{"formula": "ScGaN2", "sg": "R-3m", "xc": "HSE06 hybrid DFT", "calculated widest gap in the density of states around EF [eV]": 2.623, "calculated occupied-unoccupied gap [eV]": 2.623}
{"formula": "Ba6Cl2O12PtRu2", "sg": "No. 164", "xc": "r2SCAN meta-GGA", "Ru spin moment magnitude (with SOC) [μ_B]": 1.41}
{"formula": "S5SeSn3", "sg": "No. 157", "case": "2D form, 2-layer-thick film", "xc": "HSE06+D3", "calculated E_gap [eV]": 2.22}
{"formula": "Br6InNpPb", "sg": "No. 163", "xc": "r2SCAN+U", "minimum neptunium–bromine bond distance d_min [angstrom]": 2.92, "minimum lead–bromine bond distance d_min [angstrom]": 3.03, "minimum indium–bromine bond distance d_min [angstrom]": 3.31}
{"formula": "BaSrCaWO6", "sg": "P222", "xc": "r2SCAN meta-GGA", "electron DOS effective mass [m₀]": 1.1, "conduction-band effective DOS at room temperature [per cm³]": 3e+19, "energy separation to the next conduction band [eV]": 0.06, "hole effective mass mh* [m₀]": 3.7, "DOS effective mass m*_DOS (holes) [m₀]": 4.5, "effective density of states in the valence band at room temperature [per cm³]": 2.4e+20}
{"formula": "Ca2GaAlO5", "sg": "Ima2", "xc": "r2SCAN meta-GGA", "average QTAIM charge of Ca [e]": 1.58, "average QTAIM charge of Ga [e]": 1.88, "average QTAIM charge of Al [e]": 2.59, "average QTAIM charge of O [e]": -1.53}
{"formula": "rutile germania", "sg": "No. 136", "observed": "volume 9.26 Å³/atom (diffraction)", "xc": "rigid-ion Morse (force field)", "average volume per atom [Å3/atom]": 9.4}
{"formula": "Ge2In3PtY3", "sg": "No. 189", "xc": "r2SCAN meta-GGA", "N(EF) [per eV per atom]": 0.45}